Fe₆CdSi (R-3m, No. 166), nonmagnetic calculation
functional: PBEsol
atomic volume: 11.4 Å³/atom

Ni₃Rh₂ (Immm, No. 71)
functional: r2SCAN
atomic volume: 12.1 Å³/atom

Mg₂Zn₃Sb₄O₁₅ (P3c1, No. 158)
functional: r2SCAN
atomic volume: 10.8 Å³/atom

YScTa2Ge2 (P4mm)
functional: r2SCAN
atomic volume: 20.1 Å³/atom

Ag₂Zn₃SiAs₄ (P1, No. 1)
functional: r²SCAN+rVV10
atomic volume: 20.6 Å³/atom

Cs₂TcICl₅ (I4mm, No. 107)
functional: r²SCAN+rVV10
atomic volume: 31.6 Å³/atom

Ag3SnP7 (P21/m)
functional: r2SCAN
atomic volume: 20.1 Å³/atom
measured: volume 19.82 Å³/atom (diffraction)

TlAgCoBr4 (I-4)
functional: r²SCAN+U+rVV10
atomic volume: 32.0 Å³/atom

Na₂InBiBr₆ (R3, No. 146)
functional: MACE-MPA-0 (machine-learned potential)
atomic volume: 35.8 Å³/atom

NaSr3Ta2O9 (P-3m1)
functional: r2SCAN
atomic volume: 13.7 Å³/atom

Y₂CoCdC (P4/mmm, No. 123)
functional: r2SCAN
atomic volume: 19.0 Å³/atom

Ca8PdSn2 (C2/m)
functional: r2SCAN
atomic volume: 31.3 Å³/atom

Ac2Ag2In (Cmmm)
functional: r2SCAN
atomic volume: 29.6 Å³/atom

Ta₆AlC₆O₂ (P-4m2, No. 115)
functional: r2SCAN
atomic volume: 11.2 Å³/atom

Mo₃NiRh₄ (I4/mmm, No. 139)
functional: r2SCAN
atomic volume: 13.9 Å³/atom

Bi₃₁RuO₄₈ (R3, No. 146)
functional: r2SCAN
atomic volume: 17.7 Å³/atom